Simulation summary

| compound | space group | system | experiment | functional | bulk modulus B<sub>0</sub> [GPa] |
|---|---|---|---|---|---|
| monoclinic Hg<sub>5</sub>Ir<sub>2</sub> | C2/m, No. 12 | - | - | PET-OMAD-S (machine-learned potential) | 97 |
| monoclinic Ru<sub>3</sub>Ca<sub>2</sub>O<sub>8</sub> | C2/m, No. 12 | - | - | r²SCAN | 136 |
| CaZnAs | C2/m | - | - | HSE | 53 |
| IrAs3 | Im-3 | - | bulk modulus 150 GPa (skutterudite) | r2SCAN+rVV10 | 148 |
| monoclinic Zn<sub>9</sub>Cd<sub>3</sub>Tl<sub>8</sub>Te<sub>16</sub> | P2, No. 3 | - | - | r²SCAN | 24 |
| tetragonal WInOF<sub>2</sub> | P4/mmm, No. 123 | - | - | r2SCAN+U | 114 |
| rhombohedral HfY<sub>2</sub>CaO<sub>6</sub> | R3, No. 146 | - | - | r²SCAN | 142 |
| tetragonal Al<sub>6</sub>CoFe<sub>3</sub> | P4/mmm, No. 123 | - | - | r²SCAN | 129 |
| trigonal InFe<sub>8</sub>Ta<sub>3</sub> | P3m1, No. 156 | - | - | r²SCAN | 175 |
| hexagonal In<sub>2</sub>CN<sub>2</sub>O<sub>2</sub> | P6<sub>3</sub>/mmc, No. 194 | - | - | GAM | 117 |
| L12 AlCu<sub>3</sub> | Pm-3m, No. 221 | - | - | r²SCAN | 152 |
| cryolite-type sodium hexafluoroscandate | - | - | bulk modulus 46 GPa (single crystal, high-pressure single-crystal X-ray diffraction) | r²SCAN | 49 |
| orthorhombic FeAs<sub>4</sub> | C222<sub>1</sub>, No. 20 | - | - | r²SCAN | 111 |
| cubic ZnNiGe | F-43m, No. 216 | - | - | r²SCAN | 127 |
| monoclinic Al<sub>2</sub>Ag<sub>2</sub>Te<sub>3</sub>S | C2, No. 5 | - | - | r2SCAN+rVV10 | 52 |
| orthorhombic Al<sub>8</sub>Cu<sub>3</sub>La<sub>3</sub> | Immm, No. 71 | - | - | r²SCAN | 77 |
| hexagonal AcNaTe<sub>2</sub> | P6<sub>3</sub>/mmc, No. 194 | - | - | PET-MAD-S 1.6 (machine-learned potential) | 26 |
| pyrochlore Y2Ge2O7 | Fd-3m | - | - | r²SCAN | 216 |
| tetragonal carbon dioxide (CO<sub>2</sub>) | I-42d, No. 122 | - | bulk modulus 136 GPa (V (partially collapsed β-cristobalite), EOS fit to 8-65 GPa data, XRD equation of state) | LDA | 161 |
| trigonal Y<sub>2</sub>CaS<sub>3</sub> | P-3m1, No. 164 | - | - | r²SCAN | 83 |
| tetragonal Ag<sub>3</sub>Mg<sub>2</sub>Sc | P4/mmm, No. 123 | - | - | r²SCAN | 73 |
| orthorhombic Bi<sub>2</sub>PdMg<sub>2</sub> | Ibam, No. 72 | - | - | r²SCAN | 50 |
| orthorhombic MgLa<sub>2</sub>Si<sub>2</sub> | Cmmm, No. 65 | - | - | r²SCAN | 56 |
| monoclinic V<sub>2</sub>Ba<sub>3</sub>Li<sub>2</sub>O<sub>7</sub>Cl<sub>4</sub> | C2/m, No. 12 | - | - | r²SCAN | 50 |
| Ruddlesden-Popper strontium orthotitanate | - | - | - | r²SCAN | 139 |
| Sc2BiTe | Pbcm | - | - | r2SCAN+rVV10 | 67 |
| trigonal Al<sub>9</sub>Ti<sub>2</sub>Y | P-3m1, No. 164 | - | - | GGA-PBEsol | 100 |
| tetragonal Mg<sub>3</sub>Cs<sub>4</sub>H<sub>10</sub> | I4/mmm, No. 139 | - | - | r2SCAN+rVV10 | 27 |
| monoclinic RhCa<sub>2</sub> | C2/m, No. 12 | - | - | r²SCAN | 37 |
| pyrite-type MgSe2 | Pa-3 | - | - | r2SCAN+rVV10 | 57 |
| trigonal Ir<sub>2</sub>NiSi<sub>2</sub> | P-3m1, No. 164 | keeping the RuIr<sub>2</sub>Si<sub>2</sub> lattice | - | GGA-PBEsol | 188 |
| monoclinic Al<sub>2</sub>RuFe | P2/m, No. 10 | - | - | r²SCAN | 162 |